First-principles data

Calculations on MgPb2SnSeS3 (Pm) with PBEsol yield a volume per atom of 23.8 Å³/atom.

Calculations on RbKSiSe3 (C2/m) with r2SCAN+rVV10 yield a volume per atom of 31.5 Å³/atom.

With PBEsol, we obtain for silicon(IV) oxide (R32) (at 20 GPa) a volume per atom of 11.8 Å³/atom. In experiments on SiO2 (P3121) at ambient pressure, the volume is 12.58 Å³/atom (diffraction).

Calculations on AuInTe4 (C2/m) with HSE06 yield a volume per atom of 30.9 Å³/atom.

With r2SCAN, we obtain for calcium technetium nitride (Ca₂TcN₃) (C2/c) a volume per atom of 14.0 Å³/atom.

With PBEsol, we obtain for scandium monocarbide (P6̄m2) a volume per atom of 12.3 Å³/atom.

Calculations on SbSeI (Pnma) with HSE06 yield a volume per atom of 34.0 Å³/atom. In the lab, it shows a volume of 31.15 Å³/atom (diffraction).

Calculations on Sr2GePtO6 (Fm-3m) with rSCAN yield a volume per atom of 11.8 Å³/atom.

Calculations on GeIn₂Na₂Se₆ (Cc) with revPBE+D3 yield a volume per atom of 27.4 Å³/atom. Experiment gives GeIn2Na2Se6 (Cc) a volume of 28.33 Å³/atom (293 K, diffraction).

With r2SCAN, we obtain for the Sc-Pd compound Sc₃Pd₂ (P4/mmm) a volume per atom of 19.4 Å³/atom.

With r2SCAN, we obtain for CuNa₅O₂Te (P4/mmm) a volume per atom of 20.3 Å³/atom.

With r2SCAN, we obtain for calcium thorium hydride (Ca₂ThH₈) (Immm) a volume per atom of 10.6 Å³/atom.

With HSE12s, we obtain for zirconium zinc cadmium oxide (Zr₈Zn₃CdO₂) (P1) a volume per atom of 18.1 Å³/atom.

With HSEsol, we obtain for Ag₇Al₈Mg₁₆RbTe₃₂ (I4̄2m) a volume per atom of 32.0 Å³/atom.

With r2SCAN, we obtain for the Hf-Ta-Co compound HfTa₃Co₂ (Fmm2) a volume per atom of 15.8 Å³/atom.

With SCAN+rVV10, we obtain for elemental sulfur (Cmcm) (at 6 GPa) a volume per atom of 19.6 Å³/atom. Experimentally, S (Fddd) at ambient pressure has a volume of 25.52 Å³/atom (diffraction).

With r2SCAN, we obtain for SrCuO2 (Cmcm) a volume per atom of 14.2 Å³/atom.

Calculations on magnesium germanium diphosphide (Cm) with r2SCAN yield a volume per atom of 22.5 Å³/atom.

With AM05, we obtain for the Mg-Ir-Pd compound Mg₆IrPd₂ (P3̄m1) a volume per atom of 17.0 Å³/atom.

With HSE12+SOC, we obtain for half-Heusler CdCuSb a volume per atom of 21.1 Å³/atom.

With PET-OMat-S (machine-learned potential), we obtain for Br₂Cl₂CsY (R3m) a volume per atom of 35.2 Å³/atom.

Calculations on InSbTe (P3̄m1) with r2SCAN+rVV10 yield a volume per atom of 35.4 Å³/atom.

With r2SCAN, we obtain for strontium pyroniobate (Cmc2₁) a volume per atom of 13.9 Å³/atom. Measurements on it find a volume of 13.58 Å³/atom (diffraction).

Calculations on Pb4TaNbO9 (P3c1) with PBEsol yield a volume per atom of 16.0 Å³/atom.

With PET-OMat-S (machine-learned potential), we obtain for CeRuAsO (P4/nmm) a volume per atom of 17.0 Å³/atom.

With r2SCAN, we obtain for BaPd2As2 (I4/mmm) a volume per atom of 21.2 Å³/atom.

Calculations on beryllium silver titanium selenide (BeAg₂TiSe₄) (I4̄) (at 3 GPa) with PBEsol yield a volume per atom of 21.6 Å³/atom.

With r2SCAN+rVV10, we obtain for the Mg-Pt-Cu compound Mg₃Pt₂Cu (Cmmm) a volume per atom of 15.2 Å³/atom.

With r2SCAN, we obtain for LiPtAl2 (Fm-3m) a volume per atom of 13.8 Å³/atom. Measurements on LiPtAl2 (Fm-3m) find a volume of 13.44 Å³/atom (diffraction).

With PBEsol, we obtain for STe₂Zn₃ (P3̄m1) a volume per atom of 20.3 Å³/atom.

With BLYP, we obtain for MgScPdSn (F-43m) a volume per atom of 20.6 Å³/atom.

With r2SCAN, we obtain for indium gallium rhodium sulfide (InGaRhS₄) (Imma) a volume per atom of 19.8 Å³/atom.